With hybrid DFT (HSE06), we obtain for Cs5AgTi6Se27 (P31c) a calculated least direct gap of 1.31 eV.
Calculations on the (10-10) surface of LaPt2In (P63/mmc) (ending in half a plane of In over LaPt2) with DFT (r2SCAN) yield a tensile surface stress averaged over directions of 1.6 N/m.
Calculations on Y2ScAlO6 (R-3) (+1.6% uniaxial strain parallel to [0001]) with DFT (PBEsol) (remark: without LO-TO splitting) yield a highest zone-center phonon frequency of 703 cm⁻¹.
Calculations on CrWO4 (Cmmm) (calculated at 300 K) with r²SCAN+U yield a frequency below which heat is carried in 100 nm grains (50%) of 132 cm-1 and a frequency below which heat is carried in 100 nm grains (90%) of 312 cm-1.
Calculations on amorphous Fe65Nb20B15 with DFT (r2SCAN) (remark: a learned potential made the glass; this method failed its lab check) yield a vibrational thermal conductivity at 300 K of 0.78 W/(m K).
Calculations on Sr3CaH6F2 (Pm) with hybrid DFT (HSE06) yield a calculated band gap of 4.63 eV.
With DFT (r2SCAN), we obtain for TiIr2Al3 (Pmc21) a formation energy of -0.86 eV per atom.
Calculations on Cu2HgI3Br (Cm) with r²SCAN+rVV10 yield an electron density of states mass of 0.24 m_e, an effective density of conduction states at 300 K of 3e+18 per cm³, a distance to the next conduction band of 2.22 eV, a hole mass of 1.1 m_e, a hole density of states mass of 1.7 m_e and an effective density of valence states at 300 K of 5.8e+19 per cm³.
With DFT (r2SCAN), we obtain for LaZn2 (P63/mmc) a formation energy of -0.35 eV per atom. As measured, LaZn2 (Imma) has a formation enthalpy of -101 kJ/mol (at 298 K, by solution calorimetry in tin).
With r²SCAN+rVV10, we obtain for La2AlSb4 (P-4m2) a mean Bader basin volume (La) of 23.6 Å³, a mean Bader basin volume (Al) of 11.3 Å³ and a mean Bader basin volume (Sb) of 36.7 Å³.
With DFT (r2SCAN), we obtain for Sc4GeSbTe2 (P2/m) a field gradient Vzz (Ge) of 0.60 ×10²¹ V/m², a field gradient's asymmetry (Ge) of 0.31, a quadrupole coupling size (Ge) of 2.82 MHz, a highest NQR line (Ge) of 0.467 MHz, a field gradient Vzz (Sb) of -0.74 ×10²¹ V/m² and a field gradient's asymmetry (Sb) of 0.53.
With DFT (r2SCAN), we obtain for Ti2W (P-3m1) a states at the Fermi level of 1.02 per eV per atom.
Calculations on Ba2Au2SbAs (P-6m2) with r²SCAN+rVV10 yield a plasma frequency of 1.22 eV, a rms Fermi velocity of 5.21 ×10⁵ m/s, a resistivity times mean free path of 196 ×10⁻¹⁶ Ω m², a lowest plasma frequency of 0.23 eV, a highest plasma frequency of 1.49 eV and a resistivity times mean free path along best axis of 134 ×10⁻¹⁶ Ω m².
Calculations on Mn5Si3O12 (I41/a) with r²SCAN+U yield an other spins edge below the valence band top of 1.61 eV and an other spins edge above the conduction band bottom of 1.83 eV.
With DFT (r2SCAN), we obtain for the (011) surface of BaZn2O3 (Immm) (terminated by a half-occupied layer of Ba over O) a tensile surface stress averaged over directions of 1.7 N/m.
With r²SCAN+rVV10, we obtain for RbCrTe2 (R3m) a site moments (Cr) of 3.24 μB.